## corundum-type In2O3 [R-3c]
r2SCANh results
ε(0): 12

## Ag5(AsO4)Se [No. 129]
r2SCAN meta-GGA results
ε(0): 14

## BeAlGaTe3Se [P1]
DFT (PBEsol) results
remark: doubtful
ε(0): 12

## MgSc2Se4 [I-4]
DFT (PBEsol) results
ε(0): 9

## NaInPbO4 [No. 82]
DFT (PBEsol) results
remark: doubtful
ε(0): 8

## Al4CO4 [No. 36], +1% uniaxial strain along [010]
DFT (PBEsol) results
ε(0): 6

## Li2VO2(PO4) [No. 33]
r2SCAN meta-GGA results
ε(0): 8

## Y2Si2O7 [No. 62]
r2SCAN meta-GGA results
ε(0): 10

## α-Pb3V2O8 [No. 5]
r2SCAN meta-GGA results
ε(0): 32
measured: Pb3V2O8 (P21/c): static permittivity = 30 (ceramic, 298 K, approximate value)

## KBaSb [No. 216]
DFT-LDA results
remark: doubtful
ε(0): 10

## Rb2LaYO4 [No. 10]
DFT (PBEsol) results
ε(0): 18

## Rb2MnBr4 [No. 139]
r2SCAN+U+rVV10 and HSE06 results
ε(0): 8

## In3AlP4 [No. 121]
r2SCAN meta-GGA results
ε(0): 12

## half-Heusler YNiSb
r2SCAN meta-GGA results
ε(0): 20

## Mg2SnO4 [No. 164]
r2SCAN meta-GGA results
ε(0): 13
measured: Mg2SnO4 (alloy, Fd-3m): static permittivity = 7.6 (microwave cavity)

## CaCdH2O2F2 [Pm]
r2SCAN meta-GGA results
ε(0): 7

## high-pressure (VO)2P2O7
r2SCAN+U and HSE06 results
ε(0): 8

## Al5N3As2 [No. 5]
DFT (PBEsol) results
remark: doubtful
ε(0): 13

## RaZrO3 [No. 221]
r2SCAN meta-GGA results
ε(0): 48

## Ag2AlGaS3Te [P1]
r2SCAN meta-GGA results
ε(0): 9

## Ca2MgN2 [No. 14]
r2SCAN meta-GGA results
ε(0): 13

## CaCuSeF [No. 129]
r2SCAN meta-GGA results
ε(0): 14

## K3Ta2AsO9 [No. 164]
r2SCAN+D3(BJ)-ATM results
ε(0): 42

## NiRe2O8 [No. 12]
r2SCAN+U+rVV10 and HSE06 results
ε(0): 5

## CaCuN [P42/mmc]
r2SCAN meta-GGA results
ε(0): 17

## Nd4MnOSe6 [No. 186]
r2SCAN and PBEsol+U results
ε(0): 24

## vacancy-ordered double perovskite Rb2PtCl6, +1% biaxial strain in the (001) plane
DFT (PBEsol) results
ε(0): 7

## Ba2VN3 [No. 64]
r2SCAN meta-GGA results
ε(0): 21

## Ba2MgAsP [No. 36]
r2SCAN and r2SCAN+rVV10 results
ε(0): 16

## BiZnO3 [No. 146]
r2SCAN meta-GGA results
ε(0): 28

## BaFeCr2O8 [No. 12]
r2SCAN+U and HSE06 results
ε(0): 12

## Rb2PdAsP [No. 11], -2.4% biaxial strain in the (001) plane
r2SCAN meta-GGA results
remark: doubtful
ε(0): 11